When YRh5As2 (space group Immm) is calculated with r2SCAN, the absorptive part of the interband relative permittivity at 0.5 eV is 45, the absorptive part of the interband relative permittivity at 0.75 eV is 38, the absorptive part of the interband relative permittivity at 1 eV is 39, the absorptive part of the interband relative permittivity at 1.25 eV is 39, the absorptive part of the interband relative permittivity at 1.5 eV is 33 and the absorptive part of the interband relative permittivity at 2 eV is 23. When orthorhombic AgCNS (space group Pnnm) (-2% uniaxial strain along [001]) is calculated with GW (G₀W₀@r²SCAN), the theoretical VBM–CBM gap is 3.90 eV. In the lab, AgCNS (C2/c) shows a band gap of 3.4 eV (powder, nanostructure, diffuse reflectance). We ran r2SCAN on monoclinic NpO6Se2 (space group P21/c, monoclinic) and found that its electron band mass is 14.00 m_e. When LaCrO3 (space group Pm-3m) is calculated with r²SCAN+U, the bulk modulus B is 202 GPa. As measured, LaCrO3 (Pnma) has a bulk modulus of 188 GPa (high-pressure neutron powder diffraction at room temperature). When monoclinic HfO6ScSr2 (space group C2/m, monoclinic) is calculated with r2SCAN, the net spin moment is 0.10 μB per atom. We ran r2SCAN on monoclinic InPd4Sn (space group C2/m, monoclinic) and found that its formation enthalpy is -0.47 eV per atom. We ran r2SCAN on the (101) face of tetragonal TaW7 (space group P4/mmm, tetragonal) (terminated by 2 W, with 2 W and 2 W beneath) and found that its electron work function is 4.25 eV. When orthorhombic O5Sc2Ti (space group Cmc21, orthorhombic) is calculated with r2SCAN, the electron polaron level depth (E_CBM − ε_pol) is 1.44 eV, the stabilization energy due to electron self-trapping is 0.58 eV and the self-trapping energy of a metal- or metalloid-centered electron polaron is 0.58 eV. When monoclinic Ba4Br2NRh (space group P2/m, monoclinic) is calculated with r²SCAN+rVV10, the DOS effective mass md* of the conduction band is 0.67 m_e, the electron effective density of states (Nc) at 300 K is 1.4e+19 per cm³, the energy of the next conduction band above the lowest one is 1.19 eV, the hole effective mass mh* is 1.2 m_e, the hole DOS mass mdh is 1.8 m_e and the Nv at 300 K is 6e+19 per cm³. We ran r2SCAN on Pu2HCl3 (space group C2/m) and found that its site-resolved magnetic moment (H) is 0.04 μB. We ran r2SCAN on cubic PtTi6Zn (space group Pm-3, cubic) and found that its logarithmic volume derivative of the magnetic moment is 2.92 and its B is 138 GPa. When orthorhombic La2Ni7P4 (space group Pmn21, orthorhombic) is calculated with r2SCAN, the orbital-resolved DOS at EF for La 5d (eV⁻¹ per La atom) is 0.53, the orbital-resolved DOS at EF for La 4f (eV⁻¹ per La atom) is 0.069, the orbital-resolved DOS at EF for Ni 3d (eV⁻¹ per Ni atom) is 0.56 and the orbital-resolved DOS at EF for P 3p (eV⁻¹ per P atom) is 0.30. We ran r²SCAN+rVV10 on glassy Hf0.53Sr0.3Sc0.17O1.615 (remark: a learned potential made the glass; this method failed its lab check; its conductivities tend to be low) and found that its thermal conductivity at 100 K from Allen-Feldman theory is 0.381 W/mK, its thermal conductivity at 150 K from Allen-Feldman theory is 0.512 W/mK, its thermal conductivity at 200 K from Allen-Feldman theory is 0.607 W/mK, its thermal conductivity at 250 K from Allen-Feldman theory is 0.673 W/mK, its thermal conductivity at 400 K from Allen-Feldman theory is 0.777 W/mK and its thermal conductivity at 500 K from Allen-Feldman theory is 0.808 W/mK. When triclinic FIrO3 (space group P-1, triclinic) is calculated with r²SCAN+rVV10, the cell volume per atom is 11.9 Å³ per atom. We ran r²SCAN with HSE06 band edges on crystalline Zr3MoN4 on amorphous HfSiO4 with 7 O/nm² between them (remark: a learned potential made the glass; doubtful) and found that its barrier height ΦBp is 3.948 eV. When orthorhombic As4Sr3 (space group Fdd2, orthorhombic) (at T = 300 K) is calculated with r²SCAN+rVV10, the 3rd-order/2nd-order force ratio in percent for thermal displacements with classical statistics is 21, the four-phonon share of heat-carrying phonon scattering in per cent is 4 and the percentage contribution of tunneling to thermal conductivity is 9. When Ta2C(0001)/ZnGeAs2(110) is calculated with r²SCAN+rVV10 with HSE06 band edges (remark: this method failed a lab check: a barrier's change between two metals on one substrate), the barrier height ΦBn is 0.44 eV and the barrier height ΦBp is 0.58 eV. We ran r²SCAN+rVV10 on AlSnO2 (space group P21/c) and found that its D_calc is 5.63 g cm⁻³, its energy above the lowest-energy combination of other phases is 71 meV per atom, its energy of cohesion is 5.63 eV per atom and its density of states at the Fermi energy is 0.09 per eV per atom. We ran HSE06 on monoclinic Br2CdCl4CsIn (space group C2, monoclinic) and found that its theoretical VBM–CBM gap is 4.54 eV. We ran r²SCAN+rVV10 on monoclinic Ge2S3Se (space group Pm, monoclinic) (under biaxial strain of -2% in the (100) plane) (remark: without LO-TO splitting) and found that its ω_max(Γ) is 396 cm⁻¹. We ran r²SCAN+rVV10 on spinel Cu2GeO4 (space group I41/amd, tetragonal) and found that its theoretical lowest direct bandgap is 1.60 eV. We ran HSE06 on triclinic Ag3O8Pd3Rh (space group P-1, triclinic) and found that its highest Pd on-site moment magnitude within atom-centered spheres is 0.57 μB and its highest O on-site moment magnitude within atom-centered spheres is 0.13 μB. When rhombohedral Ca4PdS6 (space group R-3c, rhombohedral) is calculated with LDA, the theoretical VBM–CBM gap is 0.62 eV. We ran r2SCAN on monoclinic InO5SrTa (space group C2/c, monoclinic) and found that its electron Fröhlich parameter αe is 2.64, its electron polaron stabilization energy is 149 meV, its polaron mass for electrons is 0.80 m_e, its hole Fröhlich parameter αh is 6.37 and its average energy of the polar longitudinal-optic modes is 55 meV. We ran r²SCAN+rVV10 on monoclinic HfS2Se2Ta (space group C2/m, monoclinic) (under biaxial strain of -2.25% in the (100) plane) and found that its density of states N(E) averaged over approximately EF ± 0.2 eV is 0.313 states/eV per atom. We ran r2SCAN on AlFeO3 (space group Amm2) (remark: not the ground state; doubtful) and found that its minimum optical phonon frequency ω_min at the Γ point (imaginary modes negative) is 218.0 cm⁻¹. When orthorhombic CoNbTe2 (space group Cmce, orthorhombic) is calculated with HSE06, the theoretical VBM–CBM gap is 0.00 eV. When orthorhombic AsB5Ni12 (space group Immm, orthorhombic) is calculated with r2SCAN, the dNN(B–B) is 1.79 Å, the minimum nickel–boron bond distance d_min is 1.98 Å and the minimum nickel–arsenic bond distance d_min is 2.38 Å. We ran r2SCAN on tetragonal Ga4Ni5V (space group P4/mmm, tetragonal) and found that its cell volume per atom is 12.0 Å³ per atom. We ran r²SCAN+rVV10 on Tl2SnCl6 (space group Fm-3m) and found that its Tl-projected ⟨ωph⟩ is 31 cm⁻¹, its Sn-projected ⟨ωph⟩ is 159 cm⁻¹ and its Cl-projected ⟨ωph⟩ is 164 cm⁻¹. We ran GFN1-xTB (tight binding) on rhombohedral AlGa4In2P7 (space group R3m, rhombohedral) (under 4.5 GPa) and found that its cell volume per atom is 21.9 Å³ per atom. When monoclinic Ba4Np3O12Y (space group C2/m, monoclinic) is calculated with r²SCAN+U, the average Bader charge of Ba is 1.58 e, the average Bader charge of Y is 2.21 e, the average Bader charge of Np is 2.52 e and the average Bader charge of O is -1.34 e.